{"formula": "Co2Ag3Ir3", "sg": "Amm2", "case": "at the lattice parameters of Co2Ag3Cu3", "xc": "PBEsol+DMFT", "electronic specific heat coefficient Cel/T [mJ/(mol K²)]": 45.856}
{"formula": "FeCoZnSi", "sg": "P4/mmm", "case": "(1+1) SL", "xc": "PBEsol+DMFT", "electronic specific heat coefficient Cel/T [mJ/(mol K²)]": 8.440}
{"formula": "ScPdSi", "sg": "Pnma", "xc": "PBEsol+DMFT", "electronic specific heat coefficient Cel/T [mJ/(mol K²)]": 3.447, "lab value": "Sommerfeld coefficient 4.89 mJ/(mol K²) (from 1.9 to 6 K, from the heat capacity, on a polycrystal)"}
{"formula": "Sc2CrNi9", "sg": "P4/mmm", "xc": "PBEsol+DMFT", "electronic specific heat coefficient Cel/T [mJ/(mol K²)]": 52.93}
{"formula": "ZrCo2Sb2", "sg": "P-3m1", "xc": "PBEsol+DMFT", "electronic specific heat coefficient Cel/T [mJ/(mol K²)]": 12.320}
{"formula": "YCo2As2", "sg": "I4/mmm", "xc": "PBEsol+DMFT", "electronic specific heat coefficient Cel/T [mJ/(mol K²)]": 38.850}
{"formula": "VIr", "sg": "I4_1/amd", "case": "at the lattice parameters of TaIr", "xc": "PBEsol+DMFT", "electronic specific heat coefficient Cel/T [mJ/(mol K²)]": 8.822}
{"formula": "HfTi2AlB", "sg": "P4/mmm", "xc": "PBEsol+DMFT", "electronic specific heat coefficient Cel/T [mJ/(mol K²)]": 7.945}
{"formula": "La2TiNbGe2", "sg": "P-4m2", "xc": "PBEsol+DMFT", "electronic specific heat coefficient Cel/T [mJ/(mol K²)]": 17.838}
{"formula": "RuCo2CuAl4 (100)", "sg": "I4/mmm", "case": "film thickness 3.9 Å", "xc": "PBEsol+DMFT", "electronic specific heat coefficient Cel/T [mJ/(mol K²)]": 70.176}
{"formula": "Pd2CoNiSb8", "sg": "P-1", "xc": "PBEsol+DMFT", "electronic specific heat coefficient Cel/T [mJ/(mol K²)]": 13.57}
{"formula": "manganese tetraboride (MnB4)", "sg": "Immm", "case": "+1.5% biaxial strain in (001), no Poisson relaxation", "xc": "PBEsol+DMFT", "electronic specific heat coefficient Cel/T [mJ/(mol K²)]": 10.975}